DFT results

CdMgSeS in Pca2_1, orthorhombic / a hybrid's calculation of manganese's light (HSE06 ΔSCF on r2SCAN+U's structure, scaled to measurement) / energy of Mn²⁺'s emission 2.19 eV